First-principles data

Crystal	Space group	Case	Theory	Remark	Result	experiment
Hf₂WB₆	R3̄m	-	a learned potential, harmonic, on a structure that the potential relaxed and DFT didn't	-	upper edge divided by lower edge of the lowest-frequency gap in the phonon spectrum computed with a machine-learning force field (1 without a gap) 2.08; E_ZP (ML potential) 87.1 meV per atom; vibrational contribution to the entropy at T = 298 K (ML potential) 137.7 J/(mol K)	-
tolbachite (CuCl₂)	-	-	r2SCAN+rVV10	-	S_vib(50 K) 13.5 J/(mol K); S_vib(100 K) 37.2 J/(mol K); S_vib(200 K) 75.6 J/(mol K); S_vib(298 K) 102.3 J/(mol K); S_vib(600 K) 152.7 J/(mol K); S_vib(1000 K) 190.5 J/(mol K)	standard entropy 108.1 J/(mol K) (298.15 K, evaluated compilation)
quartz-type GeO₂	-	-	PET-OMAD-S (machine-learned potential)	-	entropy at 298.15 K 59.55 J/(mol K)	standard entropy 55 J/(mol K) (β, trigonal)
Mn₃FeSi₄	R3	-	r2SCAN	-	E_hull 21 meV per atom; cohesion energy 4.44 eV/atom; electronic DOS g(E_F) 0.29 per eV per atom; bare linear specific-heat coefficient γ_b 5.52 mJ/(mol K²); mass density 5.96 g/cm3	-
YAgAl₃	I4mm	-	r2SCAN	-	E_hull 4 meV per atom; cohesion energy 3.96 eV/atom; electronic DOS g(E_F) 0.20 per eV per atom; bare linear specific-heat coefficient γ_b 2.30 mJ/(mol K²); mass density 4.71 g/cm3	-
CoFeS₃	Cmc2₁	-	r2SCAN	-	E_hull 118 meV per atom; cohesion energy 4.07 eV/atom; electronic DOS g(E_F) 0.25 per eV per atom; bare linear specific-heat coefficient γ_b 2.95 mJ/(mol K²); mass density 5.23 g/cm3	-
Hf₄NbGa₃	I4/mcm	-	r2SCAN	-	E_hull 25 meV per atom; cohesion energy 5.55 eV/atom; electronic DOS g(E_F) 0.70 per eV per atom; bare linear specific-heat coefficient γ_b 13.20 mJ/(mol K²); mass density 11.29 g/cm3; DFT+SOC formation energy -0.502 eV/atom	-
LaAg₂Si₂	P4/nmm	-	r2SCAN	-	E_hull 139 meV per atom; cohesion energy 4.15 eV/atom; electronic DOS g(E_F) 0.32 per eV per atom; bare linear specific-heat coefficient γ_b 3.80 mJ/(mol K²); mass density 6.80 g/cm3	-
MoPt₂Ge₂Si	Pmc2₁	-	r2SCAN	-	E_hull 12 meV per atom; cohesion energy 5.36 eV/atom; electronic DOS g(E_F) 0.21 per eV per atom; bare linear specific-heat coefficient γ_b 2.94 mJ/(mol K²); mass density 11.74 g/cm3; DFT+SOC formation energy -0.438 eV/atom	-
Ni₈CuRhAl₁₀	I4/mmm	+4.5% biaxial strain in the (001) plane	PBEsol+DMFT	-	Sommerfeld coefficient γ 21.62 mJ/(mol K²)	-
YAcAu₂Si₂	P3̄m1	-	r2SCAN	-	E_hull 0.0 meV per atom; cohesion energy 4.88 eV/atom; electronic DOS g(E_F) 0.30 per eV per atom; bare linear specific-heat coefficient γ_b 4.20 mJ/(mol K²); mass density 9.30 g/cm3; DFT+SOC formation energy -0.937 eV/atom	-
Sn₀.₄₂Zn₀.₂₇Al₀.₂₅Ga₀.₀₆O₁.₅₇ glass	-	-	r2SCAN+rVV10	a learned potential made the glass	S_vib at T = 300 K 2.26 k_B per atom; zero-point energy 72.0 meV per atom	-